Simulation summary

[DFT-PBE] SrBeO2 (space group #122): magnetic moment per atom = 0.00 μ_B/atom
[DFT (r2SCAN)] CoPd2Te2 (space group #166): magnetic moment per atom = 0.00 μ_B/atom
[r2SCAN+rVV10] Sr3ZrBi5 (space group #193): magnetic moment per atom = 0.00 μ_B/atom
[DFT (r2SCAN)] YbBi2O4I (space group #123): magnetic moment per atom = 0.00 μ_B/atom [measured: saturation moment per atom 0.225 μB (tetragonal P4/mmm, powder, in a saturating field, 0.4 K, isothermal magnetization up to 70 kOe)]
[r2SCAN+rVV10] Cs2Ag2CrS4 (space group #70) (remark: the magnetic order is undecided): magnetic moment per atom = 0.22 μ_B/atom
[DFT (r2SCAN)] Fe3CoP8 (space group #10): magnetic moment per atom = 0.02 μ_B/atom
[r2SCAN+rVV10] Au3Bi5Sb (space group P31m): magnetic moment per atom = 0.00 μ_B/atom
[DFT-PBEsol] CsLaRu2O7 (space group #123): magnetic moment per atom = 0.00 μ_B/atom
[DFT-PBE] CsZn2F5 (space group #109): magnetic moment per atom = 0.00 μ_B/atom
[DFT (r2SCAN)] Ca2MgAg (space group #225): magnetic moment per atom = 0.00 μ_B/atom
[DFT (r2SCAN)] Tl2PbHfSe4 (space group C2/c): magnetic moment per atom = 0.00 μ_B/atom
[r2SCANh] Li3Zn2SbO6 (space group #12): magnetic moment per atom = 0.00 μ_B/atom
[DFT (r2SCAN)] ScNi2BeZn2 (space group #191): magnetic moment per atom = 0.00 μ_B/atom
[r2SCAN+D4] C4N4Se (space group P21/m): magnetic moment per atom = 0.00 μ_B/atom
[DFT-PBE] Y3Pt4Ga4 (space group #71): magnetic moment per atom = 0.00 μ_B/atom
[DFT (r2SCAN)] CsCl-type LaAg (space group Pm-3m): magnetic moment per atom = 0.00 μ_B/atom
[r2SCAN+U] NaFePdF6 (space group #149): magnetic moment per atom = 0.00 μ_B/atom
[DFT-PBE] AgPO3 (space group #19): magnetic moment per atom = 0.00 μ_B/atom
[r2SCAN+rVV10] high carnegieite (NaAlSiO4): magnetic moment per atom = 0.00 μ_B/atom
[DFT (r2SCAN)] Hf5Ir3 (space group #193): magnetic moment per atom = 0.00 μ_B/atom
[r2SCAN+rVV10] CsRbCr2Cl6 (space group P21): magnetic moment per atom = 0.00 μ_B/atom
[r2SCAN+D4] Nb2NSe2 (space group #164): magnetic moment per atom = 0.00 μ_B/atom
[r2SCAN+U] Li3Ni2O2F3 (space group #139): magnetic moment per atom = 0.00 μ_B/atom
[r2SCAN+rVV10] Li5Pd2 (space group #127): magnetic moment per atom = 0.00 μ_B/atom